{"formula": "Zr3Sn", "sg": "Pm-3m", "xc": "r2SCAN, harmonic, at constant volume", "CV(298 K) from r2SCAN harmonic phonons [J/(mol K)]": 96.4}
{"formula": "Rh-Ir-Al compound RhIrAl₂", "sg": "Fm3̄m, no. 225", "xc": "r2SCAN, harmonic, at constant volume", "CV(298 K) from r2SCAN harmonic phonons [J/(mol K)]": 88.8}
{"formula": "marcasite-type ruthenium ditelluride (RuTe2)", "sg": "Pnnm, no. 58", "experiment": "RuTe2 (Pa-3): heat capacity 72.42 J/(mol K) (powder, 298.15 K, adiabatic calorimetry)", "xc": "r2SCAN+rVV10, harmonic, at constant volume", "CV(298 K) from r2SCAN harmonic phonons [J/(mol K)]": 70.5}
{"formula": "PbSbO₂I", "sg": "Cmcm, no. 63", "case": "element: Sb", "xc": "r2SCAN+rVV10, harmonic, at constant volume", "CV(298 K) from r2SCAN harmonic phonons [J/(mol K)]": 111.5}
{"formula": "Al₂ZnGeN₄", "sg": "Pmn2₁, no. 31", "case": "element: Ge", "xc": "r2SCAN+rVV10, harmonic, at constant volume", "CV(298 K) from r2SCAN harmonic phonons [J/(mol K)]": 129.6}
{"formula": "lithium metaborate (LiBO2)", "sg": "I4̄2d, no. 122", "experiment": "LiBO2 (P21/c): heat capacity 59.8 J/(mol K) (298.15 K)", "xc": "r2SCAN, harmonic, at constant volume", "CV(298 K) from r2SCAN harmonic phonons [J/(mol K)]": 53.2}
{"formula": "La₃SnC (lanthanum tin carbide)", "sg": "Pm3̄m, no. 221", "xc": "r2SCAN, harmonic, at constant volume", "CV(298 K) from r2SCAN harmonic phonons [J/(mol K)]": 119.5}
{"formula": "Li₃LaSb₂ (lithium lanthanum antimonide)", "sg": "P3̄m1, no. 164", "xc": "r2SCAN, harmonic, at constant volume", "CV(298 K) from r2SCAN harmonic phonons [J/(mol K)]": 136.8}
{"formula": "baddeleyite-type TiO2", "sg": "P21/c", "experiment": "TiO2 (phase not stated): heat capacity 56.7 J/(mol K) (298 K)", "xc": "r2SCAN, harmonic, at constant volume", "CV(298 K) from r2SCAN harmonic phonons [J/(mol K)]": 53.4}
{"formula": "thulium hydroxide (Tm(OH)3)", "sg": "P1, no. 1", "xc": "r2SCAN, harmonic, at constant volume", "CV(298 K) from r2SCAN harmonic phonons [J/(mol K)]": 101.5}
{"formula": "FrCsTe", "sg": "P-62m", "xc": "r2SCAN+rVV10, harmonic, at constant volume", "CV(298 K) from r2SCAN harmonic phonons [J/(mol K)]": 74.4}
{"formula": "LaReH₉ (lanthanum rhenium hydride)", "sg": "P6̄m2, no. 187", "case": "element: H", "xc": "r2SCAN, harmonic, at constant volume", "CV(298 K) from r2SCAN harmonic phonons [J/(mol K)]": 103}